minyulite (KAl2(PO4)2(OH)·4H2O) by r2SCAN and r2SCAN+rVV10 -> ε(0) 6.0
Cu4AlGaS6 (space group Cm) by r2SCAN meta-GGA -> minimum optical phonon frequency ω_min at the Γ point (imaginary modes negative) 72.28 cm⁻¹
Sn6AsTe3Se2 (space group C2/m) by r2SCAN+rVV10 -> number of electrons in occupied 5s states per Sn atom 1.8, centroid of the occupied Sn 5s PDOS (E_F = 0) -6.21 eV, number of electrons in occupied 5p states per Sn atom 1.9, number of electrons in occupied 4s states per As atom 1.7, centroid of the occupied As 4s PDOS (E_F = 0) -10.70 eV, number of electrons in occupied 4p states per As atom 3.6
CaAgScF6 (space group P42nm), electrons by r2SCAN+SOC -> maximum S²σ/τ at 600 K 9.5 ×10¹⁰ W/(m K² s), maximum S²σ/τ at 900 K 16 ×10¹⁰ W/(m K² s)
strontium zirconium tin oxide (Sr2ZrSnO6) (space group #225) by r2SCAN meta-GGA -> number of electrons in occupied 4d states per Zr atom 1.9, occupied Zr 4d band center relative to the valence band maximum -2.99 eV, number of electrons in occupied 5s states per Sn atom 0.6, occupied Sn 5s band center relative to the valence band maximum -6.24 eV, number of electrons in occupied 5p states per Sn atom 0.9, occupied Sn 5p band center relative to the valence band maximum -3.79 eV
iron monoaluminide (space group #221) by r2SCAN-L -> ΔE_f -0.33 eV atom⁻¹; vs experimental value: formation enthalpy -0.26 eV/atom (thermochemical measurement)
P42/mnm MgF2(110)/P63/mmc InGaO3(0001) by r2SCAN+rVV10 with HSE06 band edges -> band offset VBM(film) − VBM(substrate) -2.16 eV, band offset CBM(film) − CBM(substrate) 4.18 eV
intermetallic RhAuAg4 (space group #47) by SevenNet-0 (machine-learned potential) -> minimum optical phonon frequency ω_min at the Γ point (imaginary modes negative) 35.91 cm⁻¹
lead oxide (Pb4O7) (space group #227) by HSE06 with spin-orbit coupling -> bandgap calculated using HSE06 with SOC 0.00 eV
lead bismuth niobate (space group #36) by r2SCAN meta-GGA (remark: signs depend on the cell's orientation) -> piezoelectric modulus d15 46.3 pC/N, piezoelectric modulus d24 390 pC/N, piezoelectric modulus d31 -8.7 pC/N, piezoelectric modulus d32 18.2 pC/N, piezoelectric modulus d33 42.6 pC/N
P-6m2 MoP(10-10)/P21/c Ba3As14(001) by r2SCAN+rVV10 with HSE06 band edges (remark: this method failed a lab check: a barrier's change between two metals on one substrate) -> electron barrier height 0.45 eV, hole barrier height 1.31 eV
copper zinc aluminum telluride (CuZn2AlTe4) (space group #121) by r2SCAN+rVV10 -> r.m.s. amplitude of thermal vibration of Cu along the c-axis at T = 298 K 0.126 Å, 298 K rms displacement ⟨u_⊥c²⟩^(1/2) of copper atoms 0.127 Å, r.m.s. amplitude of thermal vibration of Zn along the c-axis at T = 298 K 0.120 Å, 298 K rms displacement ⟨u_⊥c²⟩^(1/2) of zinc atoms 0.120 Å, r.m.s. amplitude of thermal vibration of Al along the c-axis at T = 298 K 0.104 Å, 298 K rms displacement ⟨u_⊥c²⟩^(1/2) of aluminum atoms 0.106 Å